Simulation summary

We ran r²SCAN+SOC on Ba2Au4ZnGaIn2 (space group C222) ((001) biaxial strain, ε = +1%) and found that its average volume per atom is 25 Å³/atom.
When marcasite ruthenium diphosphide is calculated with HSE06, the average volume per atom is 14 Å³/atom. In the lab, it shows a volume of 14.42 Å³/atom (diffraction).
We ran HSEsol on MoFeGa (space group I4mm) (remark: doubtful) and found that its average volume per atom is 13 Å³/atom.
When MgHgTe2 (space group R3m) is calculated with r²SCAN+rVV10, the average volume per atom is 34 Å³/atom.
We ran WC on NaNbS2 (space group P-6m2) and found that its average volume per atom is 18 Å³/atom. In experiments on NaNbS2 (P63/mmc), the volume is 17.81 Å³/atom (diffraction).
When CaLuHfO3N (space group Pnma) is calculated with PBE0, the average volume per atom is 12 Å³/atom.
We ran EAM (force field) on Pt2Pd3Ni3 (space group Pmmm) and found that its average volume per atom is 13 Å³/atom.
We ran PET-MAD-S 1.6 (machine-learned potential) on niobium metal (space group Fd-3m) and found that its average volume per atom is 19 Å³/atom. Experimentally, Nb (Im-3m) has a volume of 17.98 Å³/atom (diffraction).
When TlPaCl6 (space group R-3) is calculated with r²SCAN+rVV10, the average volume per atom is 32 Å³/atom.
When Ta2Nb2Ru5Co (space group C2/m) is calculated with r2SCAN, the average volume per atom is 15 Å³/atom.
We ran WC on CoPt2Fe (space group P4/mmm) and found that its average volume per atom is 13 Å³/atom.
When NaLi3MnH6 (space group R-3m) is calculated with r2SCAN, the average volume per atom is 10 Å³/atom.
When RbYCuCl5 (space group C2/c) is calculated with r²SCAN+rVV10, the average volume per atom is 28 Å³/atom.
We ran r2SCAN on LuZnGa3 (space group I4mm) and found that its average volume per atom is 18 Å³/atom.
We ran r²SCAN+rVV10 on C14H18BrNO4S (space group P2_1) and found that its average volume per atom is 10 Å³/atom.
When HgNp(SO4)2 (space group P-3m1) is calculated with r²SCAN+rVV10, the average volume per atom is 17 Å³/atom.